Simulation summary

PET-OMAD-S (machine-learned potential) run on SrAl₂S₄ [I422, tetragonal] finished: lowest optical phonon frequency at Γ (imaginary shown as negative) = 61.72 cm⁻¹, isotropically averaged linear thermal expansion coefficient (TEC) at 300 K = 11.26 ×10⁻⁶ K⁻¹, linear thermal expansion coefficient perpendicular to the c axis at 300 K = 12.45 ×10⁻⁶ K⁻¹, linear expansion coefficient α∥c at 300 K = 8.880 ×10⁻⁶ K⁻¹, macroscopic Grüneisen parameter at 300 K = 0.794, molar heat capacity at constant pressure and 300 K = 153.93 J/(mol K)
PBEsol run on YCuOTe [P4/nmm, tetragonal] finished: lowest optical phonon frequency at Γ (imaginary shown as negative) = 60.13 cm⁻¹, isotropically averaged linear thermal expansion coefficient (TEC) at 300 K = 14.37 ×10⁻⁶ K⁻¹, macroscopic Grüneisen parameter at 300 K = 1.695, molar heat capacity at constant pressure and 300 K = 92.24 J/(mol K), absolute entropy at 298.15 K = 134.60 J/(mol K)
PBEsol run on Sr₂ScAlO₆ [Fm3̄m, cubic] finished: lowest optical phonon frequency at Γ (imaginary shown as negative) = 99.47 cm⁻¹, isotropically averaged linear thermal expansion coefficient (TEC) at 300 K = 9.643 ×10⁻⁶ K⁻¹, macroscopic Grüneisen parameter at 300 K = 1.493, molar heat capacity at constant pressure and 300 K = 212.0 J/(mol K), absolute entropy at 298.15 K = 231.6 J/(mol K)
PET-OMAD-S (machine-learned potential) run on Ta₃AlB₈ [P6/mmm, hexagonal] finished: lowest optical phonon frequency at Γ (imaginary shown as negative) = 72.86 cm⁻¹, isotropically averaged linear thermal expansion coefficient (TEC) at 300 K = 7.869 ×10⁻⁶ K⁻¹, macroscopic Grüneisen parameter at 300 K = 1.812, molar heat capacity at constant pressure and 300 K = 199.1 J/(mol K), absolute entropy at 298.15 K = 192.2 J/(mol K)
r2SCAN run on cinnabar (HgS) [P3221] finished: lowest optical phonon frequency at Γ (imaginary shown as negative) = 35.79 cm⁻¹, isotropically averaged linear thermal expansion coefficient (TEC) at 300 K = 23.05 ×10⁻⁶ K⁻¹, linear thermal expansion coefficient perpendicular to the c axis at 300 K = 22.80 ×10⁻⁶ K⁻¹, linear expansion coefficient α∥c at 300 K = 23.54 ×10⁻⁶ K⁻¹, macroscopic Grüneisen parameter at 300 K = 0.779, molar heat capacity at constant pressure and 300 K = 47.32 J/(mol K) [measured: linear thermal expansion coefficient 21.2 10⁻⁶/K (cinnabar, along c, 298 K), linear thermal expansion coefficient 18.1 10⁻⁶/K (in the basal plane, 293 to 473 K), linear thermal expansion coefficient 18.8 10⁻⁶/K (along c, 293 to 473 K), heat capacity 48.4 J/(mol K) (298.15 K, evaluated compilation)]
PBEsol run on BiPO₄ [I4₁/a, tetragonal] finished: lowest optical phonon frequency at Γ (imaginary shown as negative) = 80.81 cm⁻¹, isotropically averaged linear thermal expansion coefficient (TEC) at 300 K = 9.985 ×10⁻⁶ K⁻¹, macroscopic Grüneisen parameter at 300 K = 1.798, molar heat capacity at constant pressure and 300 K = 106.14 J/(mol K), absolute entropy at 298.15 K = 115.56 J/(mol K) [measured: BiPO4 (monoclinic, P21/c): standard entropy 123 J/(mol K)]
PBEsol run on HfZrCN [P4/mmm, tetragonal] finished: lowest optical phonon frequency at Γ (imaginary shown as negative) = 187.2 cm⁻¹, isotropically averaged linear thermal expansion coefficient (TEC) at 300 K = 5.804 ×10⁻⁶ K⁻¹, linear thermal expansion coefficient perpendicular to the c axis at 300 K = 5.984 ×10⁻⁶ K⁻¹, linear expansion coefficient α∥c at 300 K = 5.444 ×10⁻⁶ K⁻¹, macroscopic Grüneisen parameter at 300 K = 1.725, molar heat capacity at constant pressure and 300 K = 77.76 J/(mol K)
r2SCAN run on SbNO [I2₁2₁2₁, orthorhombic] finished: lowest optical phonon frequency at Γ (imaginary shown as negative) = 143.8 cm⁻¹, molar heat capacity at constant pressure and 300 K = 55.53 J/(mol K), absolute entropy at 298.15 K = 69.36 J/(mol K)
PET-OMAD-S (machine-learned potential) run on CrB-type ZrNi finished: lowest optical phonon frequency at Γ (imaginary shown as negative) = 123.0 cm⁻¹, isotropically averaged linear thermal expansion coefficient (TEC) at 300 K = 9.885 ×10⁻⁶ K⁻¹, macroscopic Grüneisen parameter at 300 K = 1.598, molar heat capacity at constant pressure and 300 K = 48.16 J/(mol K), absolute entropy at 298.15 K = 68.34 J/(mol K)
r2SCAN run on δ′-NbN [P6₃/mmc, hexagonal] finished: lowest optical phonon frequency at Γ (imaginary shown as negative) = 174.6 cm⁻¹, isotropically averaged linear thermal expansion coefficient (TEC) at 300 K = 4.783 ×10⁻⁶ K⁻¹, linear thermal expansion coefficient perpendicular to the c axis at 300 K = 5.986 ×10⁻⁶ K⁻¹, linear expansion coefficient α∥c at 300 K = 2.376 ×10⁻⁶ K⁻¹, macroscopic Grüneisen parameter at 300 K = 1.658, molar heat capacity at constant pressure and 300 K = 37.38 J/(mol K) [measured: NbN (cubic, Fm-3m): heat capacity 45 J/(mol K); NbN (fcc, Fm-3m): linear thermal expansion coefficient 10.1 10⁻⁶/K; NbN (phase not stated): linear thermal expansion coefficient 10.1 10⁻⁶/K (293 to 543 K)]
PBEsol run on MgLuYAl [F-43m] finished: lowest optical phonon frequency at Γ (imaginary shown as negative) = 130.7 cm⁻¹, isotropically averaged linear thermal expansion coefficient (TEC) at 300 K = 12.41 ×10⁻⁶ K⁻¹, macroscopic Grüneisen parameter at 300 K = 1.316, molar heat capacity at constant pressure and 300 K = 97.08 J/(mol K), absolute entropy at 298.15 K = 142.20 J/(mol K)
r2SCAN run on Bi₂Ir [Fm3̄m, cubic] finished: lowest optical phonon frequency at Γ (imaginary shown as negative) = 114.0 cm⁻¹, isotropically averaged linear thermal expansion coefficient (TEC) at 300 K = 11.56 ×10⁻⁶ K⁻¹, macroscopic Grüneisen parameter at 300 K = 2.293, molar heat capacity at constant pressure and 300 K = 76.41 J/(mol K), absolute entropy at 298.15 K = 142.11 J/(mol K)
r2SCAN run on GaAl₅N₅P [R3, rhombohedral] finished: lowest optical phonon frequency at Γ (imaginary shown as negative) = 178.7 cm⁻¹, isotropically averaged linear thermal expansion coefficient (TEC) at 300 K = 3.486 ×10⁻⁶ K⁻¹, macroscopic Grüneisen parameter at 300 K = 0.781, molar heat capacity at constant pressure and 300 K = 201.2 J/(mol K), absolute entropy at 298.15 K = 154.2 J/(mol K)
PBEsol run on MgCd₂STe₂ [Cm, monoclinic] finished: lowest optical phonon frequency at Γ (imaginary shown as negative) = 39.75 cm⁻¹, isotropically averaged linear thermal expansion coefficient (TEC) at 300 K = 3.895 ×10⁻⁶ K⁻¹, macroscopic Grüneisen parameter at 300 K = 0.406, molar heat capacity at constant pressure and 300 K = 142.20 J/(mol K), absolute entropy at 298.15 K = 247.50 J/(mol K)
PBEsol run on W3Ta [Pm-3n] finished: lowest optical phonon frequency at Γ (imaginary shown as negative) = 95.03 cm⁻¹, isotropically averaged linear thermal expansion coefficient (TEC) at 300 K = 4.972 ×10⁻⁶ K⁻¹, macroscopic Grüneisen parameter at 300 K = 1.737, molar heat capacity at constant pressure and 300 K = 98.20 J/(mol K), absolute entropy at 298.15 K = 143.92 J/(mol K)
PET-OMAD-S (machine-learned potential) run on MoPd [Pmma, orthorhombic] finished: lowest optical phonon frequency at Γ (imaginary shown as negative) = 92.33 cm⁻¹, isotropically averaged linear thermal expansion coefficient (TEC) at 300 K = 7.946 ×10⁻⁶ K⁻¹, macroscopic Grüneisen parameter at 300 K = 2.227, molar heat capacity at constant pressure and 300 K = 47.82 J/(mol K), absolute entropy at 298.15 K = 63.02 J/(mol K)
PBEsol run on 9R Cu finished: lowest optical phonon frequency at Γ (imaginary shown as negative) = 100.3 cm⁻¹, isotropically averaged linear thermal expansion coefficient (TEC) at 300 K = 14.15 ×10⁻⁶ K⁻¹, macroscopic Grüneisen parameter at 300 K = 2.034, molar heat capacity at constant pressure and 300 K = 24.27 J/(mol K), absolute entropy at 298.15 K = 31.42 J/(mol K) [measured: Cu (Fm-3m): linear thermal expansion coefficient 17 10⁻⁶/K (mean value), standard entropy 33.15 J/(mol K) (298.15 K); Cu (fcc, Fm-3m): Grüneisen parameter 1.96, heat capacity 24.5 J/(mol K) (293 K)]
PET-OMAD-S (machine-learned potential) run on Sc₃In₂AlN₆ [P2/m, monoclinic] finished: lowest optical phonon frequency at Γ (imaginary shown as negative) = 121.4 cm⁻¹, isotropically averaged linear thermal expansion coefficient (TEC) at 300 K = 10.05 ×10⁻⁶ K⁻¹, macroscopic Grüneisen parameter at 300 K = 2.017, molar heat capacity at constant pressure and 300 K = 241.9 J/(mol K), absolute entropy at 298.15 K = 225.8 J/(mol K)
PET-OMAD-S (machine-learned potential) run on LaTaO₄ [P2/c, monoclinic] finished: lowest optical phonon frequency at Γ (imaginary shown as negative) = 92.07 cm⁻¹, isotropically averaged linear thermal expansion coefficient (TEC) at 300 K = 8.107 ×10⁻⁶ K⁻¹, macroscopic Grüneisen parameter at 300 K = 1.105, molar heat capacity at constant pressure and 300 K = 120.66 J/(mol K), absolute entropy at 298.15 K = 135.72 J/(mol K) [measured: LaTaO4 (layered perovskite): linear thermal expansion coefficient 5.33 10⁻⁶/K (dilatometry)]
PET-OMAD-S (machine-learned potential) run on cubic RuTe₂, at a pressure of 3 GPa finished: lowest optical phonon frequency at Γ (imaginary shown as negative) = 91.77 cm⁻¹, isotropically averaged linear thermal expansion coefficient (TEC) at 300 K = 8.271 ×10⁻⁶ K⁻¹, macroscopic Grüneisen parameter at 300 K = 1.771, molar heat capacity at constant pressure and 300 K = 71.43 J/(mol K), absolute entropy at 298.15 K = 96.69 J/(mol K) [measured: RuTe2 (Pa-3) at ambient pressure: heat capacity 72.42 J/(mol K) (powder, 298.15 K, adiabatic calorimetry), standard entropy 94.95 J/(mol K) (powder, 298.15 K, adiabatic calorimetry)]
PBEsol run on KLiSe [P4/nmm, tetragonal] finished: lowest optical phonon frequency at Γ (imaginary shown as negative) = 91.33 cm⁻¹, isotropically averaged linear thermal expansion coefficient (TEC) at 300 K = 27.97 ×10⁻⁶ K⁻¹, linear thermal expansion coefficient perpendicular to the c axis at 300 K = 29.20 ×10⁻⁶ K⁻¹, linear expansion coefficient α∥c at 300 K = 25.50 ×10⁻⁶ K⁻¹, macroscopic Grüneisen parameter at 300 K = 1.364, molar heat capacity at constant pressure and 300 K = 71.70 J/(mol K)
PET-OMAD-S (machine-learned potential) run on CdAlBiTe [R3m, rhombohedral] finished: lowest optical phonon frequency at Γ (imaginary shown as negative) = 31.04 cm⁻¹, isotropically averaged linear thermal expansion coefficient (TEC) at 300 K = 8.334 ×10⁻⁶ K⁻¹, linear thermal expansion coefficient perpendicular to the c axis at 300 K = 9.404 ×10⁻⁶ K⁻¹, linear expansion coefficient α∥c at 300 K = 6.193 ×10⁻⁶ K⁻¹, macroscopic Grüneisen parameter at 300 K = 0.841, molar heat capacity at constant pressure and 300 K = 95.80 J/(mol K)
r2SCAN run on Heusler MgPd₂Sb finished: lowest optical phonon frequency at Γ (imaginary shown as negative) = 82.30 cm⁻¹, isotropically averaged linear thermal expansion coefficient (TEC) at 300 K = 22.76 ×10⁻⁶ K⁻¹, macroscopic Grüneisen parameter at 300 K = 3.450, molar heat capacity at constant pressure and 300 K = 103.92 J/(mol K), absolute entropy at 298.15 K = 175.12 J/(mol K)
r2SCAN run on pyrite-type RuS₂ [Pa3̄, cubic], at a pressure of 9 GPa finished: lowest optical phonon frequency at Γ (imaginary shown as negative) = 186.9 cm⁻¹, isotropically averaged linear thermal expansion coefficient (TEC) at 300 K = 4.986 ×10⁻⁶ K⁻¹, macroscopic Grüneisen parameter at 300 K = 1.438, molar heat capacity at constant pressure and 300 K = 60.87 J/(mol K), absolute entropy at 298.15 K = 52.74 J/(mol K) [measured: RuS2 (Pa-3) at ambient pressure: heat capacity 60.81 J/(mol K) (powder, 298.15 K, adiabatic calorimetry); RuS2 (cubic, Pa-3) at ambient pressure: standard entropy 48 J/(mol K) (298 K)]
PBEsol run on CuGaGe [F4̄3m, cubic] finished: lowest optical phonon frequency at Γ (imaginary shown as negative) = 146.9 cm⁻¹, isotropically averaged linear thermal expansion coefficient (TEC) at 300 K = 16.66 ×10⁻⁶ K⁻¹, macroscopic Grüneisen parameter at 300 K = 1.888, molar heat capacity at constant pressure and 300 K = 74.40 J/(mol K), absolute entropy at 298.15 K = 112.47 J/(mol K)
r2SCAN run on RuCuTi₂ [Fm3̄m, cubic] finished: lowest optical phonon frequency at Γ (imaginary shown as negative) = 145.9 cm⁻¹, isotropically averaged linear thermal expansion coefficient (TEC) at 300 K = 9.044 ×10⁻⁶ K⁻¹, macroscopic Grüneisen parameter at 300 K = 1.832, molar heat capacity at constant pressure and 300 K = 96.52 J/(mol K), absolute entropy at 298.15 K = 126.76 J/(mol K)
r2SCAN run on Al₃AsSb₂ [P3m1, trigonal] finished: lowest optical phonon frequency at Γ (imaginary shown as negative) = 50.67 cm⁻¹, isotropically averaged linear thermal expansion coefficient (TEC) at 300 K = 4.461 ×10⁻⁶ K⁻¹, linear thermal expansion coefficient perpendicular to the c axis at 300 K = 4.720 ×10⁻⁶ K⁻¹, linear expansion coefficient α∥c at 300 K = 3.944 ×10⁻⁶ K⁻¹, macroscopic Grüneisen parameter at 300 K = 0.591, molar heat capacity at constant pressure and 300 K = 135.42 J/(mol K)
PET-OMAD-S (machine-learned potential) run on sylvanite (AuAgTe₄) finished: lowest optical phonon frequency at Γ (imaginary shown as negative) = 43.09 cm⁻¹, isotropically averaged linear thermal expansion coefficient (TEC) at 300 K = 3.815 ×10⁻⁶ K⁻¹, macroscopic Grüneisen parameter at 300 K = 0.236, molar heat capacity at constant pressure and 300 K = 146.82 J/(mol K), absolute entropy at 298.15 K = 284.34 J/(mol K)
r2SCAN run on MgAg₂SiS₄ [I4̄2m, tetragonal] finished: lowest optical phonon frequency at Γ (imaginary shown as negative) = 49.42 cm⁻¹, isotropically averaged linear thermal expansion coefficient (TEC) at 300 K = 5.087 ×10⁻⁶ K⁻¹, macroscopic Grüneisen parameter at 300 K = 0.583, molar heat capacity at constant pressure and 300 K = 176.72 J/(mol K), absolute entropy at 298.15 K = 258.48 J/(mol K)
PBEsol run on PtSi2 [Pnnm] finished: lowest optical phonon frequency at Γ (imaginary shown as negative) = 82.64 cm⁻¹, isotropically averaged linear thermal expansion coefficient (TEC) at 300 K = 6.826 ×10⁻⁶ K⁻¹, macroscopic Grüneisen parameter at 300 K = 1.402, molar heat capacity at constant pressure and 300 K = 67.23 J/(mol K), absolute entropy at 298.15 K = 81.09 J/(mol K)
r2SCAN run on In₂Ga₂P₃Sb [Cmm2, orthorhombic] finished: lowest optical phonon frequency at Γ (imaginary shown as negative) = 62.31 cm⁻¹, isotropically averaged linear thermal expansion coefficient (TEC) at 300 K = 5.275 ×10⁻⁶ K⁻¹, macroscopic Grüneisen parameter at 300 K = 0.701, molar heat capacity at constant pressure and 300 K = 182.96 J/(mol K), absolute entropy at 298.15 K = 257.36 J/(mol K)
PBEsol run on BaBeSi [Pnma, orthorhombic] finished: lowest optical phonon frequency at Γ (imaginary shown as negative) = 50.94 cm⁻¹, isotropically averaged linear thermal expansion coefficient (TEC) at 300 K = 11.79 ×10⁻⁶ K⁻¹, macroscopic Grüneisen parameter at 300 K = 0.962, molar heat capacity at constant pressure and 300 K = 66.27 J/(mol K), absolute entropy at 298.15 K = 94.62 J/(mol K)